First-principles data

DD-RSH-CAM predicts that HfSnS2Se2 (space group P3m1) has a calculated largest gap near EF of 1.361 eV and a calculated HOMO-LUMO gap of 1.361 eV.
HSE06 predicts that TiSi6C7 (space group Imm2) has a calculated largest gap near EF of 2.007 eV and a calculated HOMO-LUMO gap of 2.007 eV.
HSE06 predicts that a neutral N vacancy (site 1 of 4) in YSc4AlN6 (space group C2/m) (36-atom cell) has a calculated largest gap near EF of 1.020 eV and a calculated HOMO-LUMO gap of 0.000 eV.
HSE12s predicts that La3NiAlS7 (space group P6_3) (remark: not the ground state) has a calculated largest gap near EF of 3.322 eV, a calculated HOMO-LUMO gap of 3.322 eV and a largest on-site spin moment of 1.687 μB.
MS-B86bl gives a neutral missing La atom (VLa) in Ca2LaTaN4 (space group Pmn2_1) (32 atoms/cell) a calculated largest gap near EF of 2.080 eV and a calculated HOMO-LUMO gap of 0.196 eV.
DD-RSH-CAM gives neutral O at an interstitial site (O_i) in Nb4Pt5Ge5 (space group P1) (28 atoms/cell) a calculated largest gap near EF of 0.668 eV and a calculated HOMO-LUMO gap of 0.668 eV.
r2SCAN+rVV10 predicts that neutral interstitial Cu (Cu_i) in RaCuB2O5 (space group C2) (27 atoms/cell) has a calculated largest gap near EF of 1.501 eV and a calculated HOMO-LUMO gap of 0.000 eV.
In the lab, undoped ScNbO4 (monoclinic wolframite-type, P2/c) shows a band gap of 4.8 eV (powder, UV-vis diffuse reflectance). HSE06 predicts that Nb-site Mo (MoNb) in ScNbO4 (space group Pnc2) (site fraction 1/4) has a calculated largest gap near EF of 2.074 eV, a calculated HOMO-LUMO gap of 2.019 eV, a total spin moment per cell of 1 μB and a largest on-site spin moment of 0.572 μB.